Within r²SCAN+rVV10, C<sub>18</sub>H<sub>16</sub>N<sub>14</sub>O<sub>2</sub>Zn (space group P-1) is found to have a distance between the nearest oxygen and hydrogen atoms of 0.98 Å, a distance between the nearest carbon and hydrogen atoms of 1.08 Å, a minimum N–N interatomic distance of 1.30 Å, a distance between the nearest carbon and nitrogen atoms of 1.31 Å, a minimum C–C interatomic distance of 1.38 Å and a distance between the nearest zinc and nitrogen atoms of 2.10 Å.
SrFeAl9 (space group P63/mmc) was studied in r2SCAN, where its distance between the nearest iron and aluminum atoms equals 2.43 Å and its distance between the nearest strontium and aluminum atoms equals 3.31 Å.
Ge<sub>2</sub>LaRuSi (space group I4mm) was studied in r2SCAN, where its CIE 1976 lightness equals 79, its CIELAB red-green coordinate a* equals 0.00, its CIELAB b* equals 7 and its C* value in CIELAB color space equals 7.
P63/mmc NbSe2(0001) on P42/nmc ZrO2(001) was studied in r²SCAN+rVV10, where its d<sub>min</sub> (film–substrate) equals 3.09 Å and its interface dipole equals -0.0892 eV.
IrNiRh (space group I4mm) was studied in HSE06, where its calculated E<sub>g</sub> equals 0.00 eV.
Va<sub>Mg</sub> in BiMgO<sub>5</sub>V (space group P2<sub>1</sub>/c) was studied in r²SCAN with HSE06 band edges (remark: further charges may be stable), where its photoluminescence linewidth at room temperature for recombination of a conduction-band electron with the defect in charge state -1 equals 0.68 eV.
Within r2SCAN, GeNaS<sub>7</sub>Sm<sub>3</sub> (space group P6<sub>3</sub>) (temperature: 300 K) is found to have a frequency at 50% cumulative lattice thermal conductivity for 100 nm grains of 45 cm-1 and a frequency at 90% cumulative lattice thermal conductivity for 100 nm grains of 126 cm-1.
RbPbMn2Br8 (space group P-3) was studied in r2SCAN, where its bandwidth of the spin-wave dispersion equals 31 meV.
Within PBEsol+D3, InGaPSb (space group P3m1) (+6.75% shear strain between [0001] and [1-100]) is found to have a min. optical phonon freq. at Γ (imag. as negative) of 39.56 cm-1.
Al<sub>5</sub>Cu<sub>4</sub>Ir (space group C2/m) was studied in MACE-MPA-0 (machine-learned potential), where its formation enthalpy equals -0.37 eV per atom.
Within r2SCAN, Mo2(BO3)F3 (space group R32) is found to have a crystal density of 5.05 g/cc, an energy above the convex hull of competing phases of 41 meV atom⁻¹ and a cohesive energy of 5.53 eV per atom.
C<sub>2</sub>GaTi<sub>4</sub>Zn (space group P-6m2) was studied in r2SCAN, where its bare Drude plasma energy equals 3.98 eV, its minimum Drude plasma frequency over polarization directions equals 1.71 eV, its first (lowest) plasmon energy equals 16.41 eV, its percentage of solar radiation absorbed by an opaque slab equals 48 %, its T<sub>vis</sub> of a 10 nm film equals 29 % and its width of the hyperbolic region equals 0.00 eV.
ZnAlInS2Te2 (space group C2) was studied in GLLB-SC (remark: doubtful), where its harmonic mean of the directional hole effective masses equals 0.397 m_e.
Within r2SCAN, Ba<sub>3</sub>O<sub>9</sub>SrTa<sub>2</sub> (space group P6<sub>3</sub>/mmc) is found to have a number of electrons in occupied 5p states per Ba atom of 5.9, a band center ε_5p − E<sub>VBM</sub> of occupied Ba states of -11.07 eV, a number of electrons in occupied 5d states per Ta atom of 2.5, a band center ε_5d − E<sub>VBM</sub> of occupied Ta states of -3.18 eV, a number of electrons in occupied 2p states per O atom of 5.1 and a band center ε_2p − E<sub>VBM</sub> of occupied O states of -1.79 eV.
Sn3GaN (space group Cmcm) was studied in HSE06, where its formation enthalpy equals 0.46 eV per atom.
CuGaAl4 (space group I41/amd) was studied in r2SCAN, where its CIE 1976 lightness equals 84, its CIELAB red-green coordinate a* equals -5, its CIELAB b* equals -10 and its C* value in CIELAB color space equals 12.
BeP<sub>4</sub>Si<sub>2</sub>Zn (space group I-4) was studied in r2SCAN, where its C16 equals 0.8 GPa.
Cu<sub>2</sub>GeMgTe<sub>4</sub> (space group I-42m) was studied in r²SCAN with spin–orbit coupling (remark: The undoped crystal's own electrons and holes change the coefficient by 10 μV/K or more up to 10¹⁸ per cm³ at 300 K, up to 10¹⁹ at 600 K and up to 10²⁰ at 900 K, and the second set's often at heavier doping and lower temperature too. Those values hang on the gap, and on giving electrons and holes the same relaxation time. r2SCAN usually makes a gap too narrow. HSE06 gives these bands a gap of 0.71 eV), where its undoped electrical conductivity over relaxation time along the a axis at room temperature equals 0.020 ×10¹⁸ per Ω m s, its undoped electrical conductivity over relaxation time along the a axis at 600 K equals 0.51 ×10¹⁸ per Ω m s, its undoped electrical conductivity over relaxation time along the a axis at 900 K equals 1.9 ×10¹⁸ per Ω m s, its undoped conductivity σ along lattice vector c divided by scattering time τ at room temperature equals 0.018 ×10¹⁸ per Ω m s, its undoped conductivity σ along lattice vector c divided by scattering time τ at 600 K equals 0.43 ×10¹⁸ per Ω m s and its undoped conductivity σ along lattice vector c divided by scattering time τ at 900 K equals 1.5 ×10¹⁸ per Ω m s.
Within r²SCAN+rVV10, amorphous Al56Si44 oxide (remark: a learned potential made the glass; this method failed its lab check; its conductivities tend to be low) is found to have an Allen–Feldman thermal conductivity κ<sub>AF</sub> at T = 100 K of 0.474 W m-1 K-1, an Allen–Feldman thermal conductivity κ<sub>AF</sub> at T = 150 K of 0.705 W m-1 K-1, an Allen–Feldman thermal conductivity κ<sub>AF</sub> at T = 200 K of 0.875 W m-1 K-1, an Allen–Feldman thermal conductivity κ<sub>AF</sub> at T = 250 K of 1.00 W m-1 K-1, an Allen–Feldman thermal conductivity κ<sub>AF</sub> at T = 400 K of 1.22 W m-1 K-1 and an Allen–Feldman thermal conductivity κ<sub>AF</sub> at T = 500 K of 1.29 W m-1 K-1.
Within r²SCAN+rVV10 with HSE06 band edges, Ir(001) on ZnF2(110) (rutile structure) is found to have a Schottky barrier to the conduction band of 2.37 eV.
Ca₂EuP₂ (space group P3̄m1) was studied in r²SCAN+rVV10, where its magnetic moment on the europium atom equals 6.85 μ_B and its magnetic moment on the phosphorus atom equals -0.05 μ_B.
Within r2SCAN, neutral v<sub>Ge</sub> (site 2 of 5) in Ge<sub>5</sub>Si<sub>6</sub>Sn (space group Pm) (supercell size: 24 atoms) is found to have an average displacement of first-nearest-neighbor atoms away from the defect site of -0.641 Å and a largest displacement magnitude among host-lattice atoms of 2.484 Å.
Cr<sub>3</sub>O<sub>8</sub>Zn<sub>3</sub> (space group R-3m) (collinear up-up-down state) was studied in LDA, where its calculated E<sub>g</sub> equals 0.00 eV.
Within r²SCAN+U, KCuPO4·H2O (space group P21/c) is found to have an antiferromagnetic ordering temperature of 14 K, a mean-field ordering temperature of 60 K, a Curie–Weiss temperature of -61 K, a bandwidth of the spin-wave dispersion of 31 meV and a maximum magnon velocity of 14 km s⁻¹.
In experiments on C4H6N4O3S2 (P-1), the volume is 10.81 Å³/atom (100 K, diffraction). C<sub>4</sub>H<sub>6</sub>N<sub>4</sub>O<sub>3</sub>S<sub>2</sub> (space group P-1) was studied in r²SCAN+rVV10, where its mean atomic volume equals 10.3 Å³/atom.
As measured, GaLiS2 (Pna21) has a density of 2.94 g/cm³ (calculated X-ray density). Within r2SCAN, GaLiS<sub>2</sub> (space group P3m1) is found to have a crystal density of 2.89 g/cc, an energy above the convex hull of competing phases of 163 meV atom⁻¹ and a cohesive energy of 3.61 eV per atom.
Within r²SCAN+rVV10 with HSE06 band edges, Cr<sub>Sn</sub> in Ag<sub>2</sub>CdS<sub>4</sub>Sn (space group Pc) is found to have a zero-phonon line (ZPL) for electron capture at q = +1 of 1.29 eV, a Franck–Condon relaxation energy on electron trapping by the +1 charge state of 0.15 eV, a ⟨ħω⟩ (e⁻ capture, initial q = +1) of 40 meV, a lower limit of the Huang-Rhys parameter for electron capture at q = +1 of 3.7, a classical barrier for nonradiative electron capture in the +1 charge state of 2.18 eV and a peak emission energy E<sub>em</sub> for electron capture at charge +1 (if radiative) of 1.14 eV.
Co<sub>3</sub>Ni<sub>4</sub>RuSi<sub>4</sub> (space group Pm) was studied in r2SCAN, where its length of lattice vector a equals 5.118 Å, its lattice parameter b equals 3.694 Å, its c-axis length equals 7.016 Å, its crystal density equals 7.824 g/cc and its mean distance to the closest neighbouring atom equals 2.294 Å.
Within r2SCAN, Al<sub>2</sub>MgPd<sub>8</sub> (space group Immm) is found to have a mean atomic volume of 15.1 Å³/atom.
Within LDA, AgAl<sub>2</sub>AuS<sub>4</sub> (space group I-4) (remark: doubtful: the cell and its end members may not have kept one structure) is found to have a mixing energy relative to AgAlS<sub>2</sub> and AuAlS<sub>2</sub> in the I-42d structure of -1.023 meV atom⁻¹.
Within r2SCAN, cinnabar (HgS) is found to have a (∂E<sub>g</sub>/∂T)_V at room temperature of -0.82 meV/K, a constant-volume zero-point band-gap renormalisation of -113 meV and an electron-phonon renormalization of the band gap at room temperature (fixed lattice) of -307 meV.
LaNiSn<sub>2</sub> (space group Cmcm) was studied in r2SCAN, where its linear thermal expansion coefficient α<sub>a</sub> at room temperature equals 13.4 ppm/°C, its thermal expansion coefficient along the b axis at room temperature equals 12.1 ppm/°C and its linear thermal expansion coefficient along the c axis at room temperature equals 10.3 ppm/°C.